formula  space group  system  theory  remark  result  measured
CaNb2O6  C2/m  -  HSE06 hybrid DFT  -  electron band mass 1.16 mₑ  -
Ag2Cr3NbS8  P222_1, orthorhombic  -  r2SCAN meta-GGA  -  largest magnetic moment from the spin density integrated over an atomic sphere 2.79 Bohr magnetons; ΔE (lowest non-altermagnetic order minus lowest altermagnetic order) -17 meV per magnetic atom  -
LiAgTc2O8  P-3m1, trigonal  -  r2SCAN meta-GGA  -  electron band mass 4.40 mₑ  -
NH5VSe2O7  P21/m  -  r2SCAN+U  -  shear modulus G 18.5 GPa; Young's modulus of elasticity 48.1 GPa; Poisson coefficient 0.30; crystallographic density D_x 3.42 g/cm3; bulk modulus B 31.6 GPa; elastic anisotropy index Aᵁ 4.8  -
WC-type ZrSe  -  (20-21) surface  r2SCAN+rVV10  -  surface energy 1.77 J/m2  -
Hg0.1875Mg0.8125S0.3125Se0.6875/Zn0.5625Mg0.4375S0.4375Te0.5625 heterojunction, coherently strained to (001)-oriented Zn0.125Mg0.875Se  -  -  HSE06 + spin-orbit coupling  -  CBM of the second layer relative to the first layer 0.689 eV; VBM of the first layer relative to the second layer -0.940 eV; calculated band gap of the first layer 2.593 eV; calculated band gap of the second layer 2.341 eV  -
C28H18Eu2N4O16S2  P-1, triclinic  -  r2SCAN+rVV10  -  orbital-resolved DOS at E_F for N 2p (eV⁻¹ per N atom) 0.11; orbital-resolved DOS at E_F for H 1s (eV⁻¹ per H atom) 0.00; orbital-resolved DOS at E_F for Eu 5d (eV⁻¹ per Eu atom) 0.009; orbital-resolved DOS at E_F for Eu 4f (eV⁻¹ per Eu atom) 2.19; orbital-resolved DOS at E_F for C 2p (eV⁻¹ per C atom) 0.14; orbital-resolved DOS at E_F for O 2p (eV⁻¹ per O atom) 0.033  -
CdSnSbP  Cc, monoclinic  -  HSE06 hybrid DFT  -  calculated band-gap energy 0.58 eV  -
MoIrP  Pnma, orthorhombic  -  r2SCAN meta-GGA  -  intraband plasma frequency 1.28 eV; v_F,rms 2.09 ×10⁵ m/s; ρ·λ 71.8 ×10⁻¹⁶ Ω m²; minimum plasma frequency 1.05 eV; ω_p,max 1.57 eV; ρλ product along the best axis 50.0 ×10⁻¹⁶ Ω m²  -
Rb3Li2NpCl9  P-3m1  -  r2SCAN+U  -  μ_Np 2.86 Bohr magnetons  -
α-VIr  -  -  PBE+D3  -  volume 13.4 A^3/atom  volume 13.67 Å³/atom (diffraction)
cerium oxychloride  P4/nmm, tetragonal  -  r2SCAN+U  -  electron band mass 1.70 mₑ  -
O-terminated diamond(100) covered by Nb2AlC  -  -  r2SCAN meta-GGA  -  interface energy per unit area -4.47 J/m2  -
MgAl  P4/mmm, tetragonal  -  r2SCAN meta-GGA  metallic, and in good metals electrons carry most of the heat  Wiedemann–Franz electronic thermal conductivity at 300 K 160 W m⁻¹ K⁻¹; K/G 1.64; longitudinal wave velocity 6.97 km s⁻¹; sound velocity v_T (shear mode) 4.04 km s⁻¹; mean sound velocity v_m 4.49 km s⁻¹; Debye temperature θ_D 502 K; minimum phonon thermal conductivity 1.2 W m⁻¹ K⁻¹  -
α-germanium telluride  R3m, rhombohedral  Ga incorporated on the Ge sublattice (GaGe), at the chemical potential limit most favorable to the defect  r2SCAN+rVV10 with HSE06 band edges  -  E_form (E_F at midgap) 0.38 eV  -
Mg2FeTa2O8  C2/c, monoclinic  -  r2SCAN+U  -  m_e* (DOS) 3.3 mₑ; effective conduction band density of states (300 K) 1.5e+20 cm⁻³; gap to the next-higher conduction band in the same spin channel 0.00 eV; absolute energy difference between the majority- and minority-spin conduction band edges 0.27 eV; m*_DOS,h 15 mₑ; effective density of states in the valence band at 300 K 1.5e+21 cm⁻³  -
ZrZnSnAl  Pmmm, orthorhombic  -  DFT (PBEsol)  -  lowest zone-center optical phonon frequency (negative if imaginary) 120.5 1/cm  -
Sc5Hf2Zr4  C2/m, monoclinic  -  r2SCAN meta-GGA  -  mean imaginary part of the interband dielectric function from 800 to 2500 nm 33  -
LaLuCo2Si2  Imma, orthorhombic  ε = +2.4% along [100], all other strain components zero  r2SCAN+rVV10+SOC  -  N(E) within ~0.4 eV of E_F 0.536 states/eV per atom  -
Al4SiC4  P63mc  -  r2SCAN + spin-orbit coupling  -  intrinsic electron or hole concentration at 900 K 2.3e+16 cm⁻³  -
Sc2Ag4In  R-3m  -  r2SCAN meta-GGA  -  average partial charge on scandium by Bader partitioning 1.52 e; average partial charge on silver by Bader partitioning -0.52 e; average partial charge on indium by Bader partitioning -0.93 e  -
Rb2NiAuO4  Amm2, orthorhombic  -  r2SCAN with the gap of HSE06, with independent particles  -  film k at 248 nm 0.22; index of refraction of the film at 248 nm 2.11  -
ordered Sr0.5Ca0.5N  C2/m, monoclinic  -  r2SCAN meta-GGA  -  E above hull 5 meV/atom; cohesive energy (E_coh) 4.15 eV atom⁻¹; crystallographic density D_x 3.25 g/cm3  -
LaY2Au2Zn2Si4  Immm, orthorhombic  -  r2SCAN meta-GGA  -  electric field gradient (EFG) V_zz at zinc nuclei 2.55 ×10²¹ V/m²; η of the EFG at Zn 0.93; Zn NQCC (absolute value) 7.52 MHz; highest nuclear quadrupole resonance frequency of zinc 2.01 MHz  -
Fr2CrF5  P4/mmm, tetragonal  -  r2SCAN+U  -  volume 22.9 A^3/atom  -
orthorhombic VB(010) with a fcc Al(100) overlayer  -  -  r2SCAN+rVV10  -  ideal work of separation (W_sep) 3.70 J/m2; d_min (film–substrate) 2.35 Å; ΔΦ (film relative to the substrate) 0.357 eV  -
cadmium indium sulfide  Fd-3m, cubic  temperature: 300 K  r2SCAN meta-GGA  -  50% thermal conductivity accumulation frequency 30 1/cm; 90% thermal conductivity accumulation frequency 99 1/cm  -
CuAlTe2  P21/c  -  r2SCAN+rVV10  -  formation energy per atom -0.38 eV atom⁻¹  -
Pd5InP  P4/mmm, tetragonal  -  r2SCAN, from the Fermi surface  -  direction-averaged plasma frequency 3.39 eV  -
SnSb3As  Cc, monoclinic  -  r2SCAN+rVV10 shifted to the HSE06 gap  -  calculated optical absorption onset relative to E_g 0.33 eV; direct absorption edge (α = 10 μm⁻¹) 1.28 eV; optical absorption coefficient for vertical transitions at a wavelength of 589 nm 51 per μm; limiting efficiency of a 0.5-micrometre-thick solar cell based on the direct absorption spectrum 13.0 %  -
film of orthorhombic La2TiO5(001) on hexagonal CaIn2P2(0001)  -  -  r2SCAN+rVV10 with HSE06 band edges  -  VBM of the film relative to the substrate -2.76 eV; CBM of the film relative to the substrate 1.20 eV  -
C8H5BrN2S  P-1  -  r2SCAN+rVV10  -  VB1–VB2 splitting 0.15 eV  -